DFT results

Na2MgMn2P2F2 (I4/mmm, #139)
functional: HSEsol
largest atomic moment: 4.00 μB
magnetisation: 0.00 T

La3FeO6 (Cmc2_1, #36)
functional: r2SCAN+U+rVV10
largest atomic moment: 3.73 μB
magnetisation: 0.37 T
lead of parallel spins over the best other order: 1 meV per magnetic atom

LuFe2 (P63/mmc)
functional: DFT-r2SCAN
largest atomic moment: 2.55 μB
magnetisation: 0.94 T
size of the spin polarisation at Fermi level: 63 %
lead of parallel spins over the best other order: 28 meV per magnetic atom
measured: LuFe2 (Fd-3m): ordered moment 1.67 μB (for Fe, polarized neutron scattering), saturation moment per atom 0.99 μB (4.2 K, saturation magnetization)

Ag5CuO8 (P-1, #2)
functional: r2SCAN+U
largest atomic moment: 0.60 μB
magnetisation: 0.00 T
size of the spin polarisation at Fermi level: 0.00 %
lead of parallel spins over the best other order: -6 meV per magnetic atom

MnFe5B3 (Amm2, #38)
functional: DFT-r2SCAN
largest atomic moment: 2.86 μB
magnetisation: 1.94 T
size of the spin polarisation at Fermi level: 29 %
lead of parallel spins over the best other order: 55 meV per magnetic atom

Mn2Fe3Ga3 (Pmmm, #47)
functional: DFT-r2SCAN
largest atomic moment: 3.15 μB
magnetisation: 1.518 T
size of the spin polarisation at Fermi level: 21 %
lead of parallel spins over the best other order: 29 meV per magnetic atom

Au2VSb (Pmma, #51)
functional: r2SCAN+rVV10
remark: the magnetic order is undecided
largest atomic moment: 2.45 μB
magnetisation: 0.05 T
size of the spin polarisation at Fermi level: 14 %
lead of parallel spins over the best other order: -159 meV per magnetic atom

(O2)2Al4(F2)F14 (P-1, #2)
functional: r2SCAN+rVV10
largest atomic moment: 0.30 μB
magnetisation: 0.00 T
lead of parallel spins over the best other order: -4 meV per magnetic atom

PaCoSn (F-43m, #216)
functional: r2SCANh
largest atomic moment: 1.06 μB
magnetisation: 0.00 T

NaSrOsSiO6 (F-43m, #216)
functional: DFT-HSE06
largest atomic moment: 1.33 μB
magnetisation: 0.00 T
lead of parallel spins over the best other order: -101 meV per magnetic atom

Co2In2Si3 (P-3m1, #164)
functional: DFT-r2SCAN
largest atomic moment: 0.96 μB
size of the spin polarisation at Fermi level: 5 %

Zr2MnNi3Sb3 (Imm2, #44)
functional: DFT-r2SCAN
largest atomic moment: 4.16 μB
magnetisation: 0.00 T
size of the spin polarisation at Fermi level: 0.00 %
lead of parallel spins over the best other order: -7 meV per magnetic atom

Nd2Mn3CuGe4 (P-4m2, #115)
functional: DFT-r2SCAN
remark: 4f moments left out
largest atomic moment: 3.68 μB
magnetisation: 0.00 T
size of the spin polarisation at Fermi level: 0.00 %
lead of parallel spins over the best other order: -16 meV per magnetic atom

Fe5Ge2 (C2/m, #12)
functional: r2SCAN+rVV10
largest atomic moment: 2.71 μB
magnetisation: 1.75 T
size of the spin polarisation at Fermi level: 39 %
lead of parallel spins over the best other order: 71 meV per magnetic atom

Fe2O(SO4)2 (C2/m)
functional: r2SCAN+U+rVV10
largest atomic moment: 3.96 μB
magnetisation: 0.00 T
lead of parallel spins over the best other order: -149 meV per magnetic atom

NiGe(BO3)2 (R-3, #148)
functional: r2SCAN+U
remark: the magnetic order is undecided
largest atomic moment: 1.74 μB
magnetisation: 0.27 T
lead of parallel spins over the best other order: 0.0 meV per magnetic atom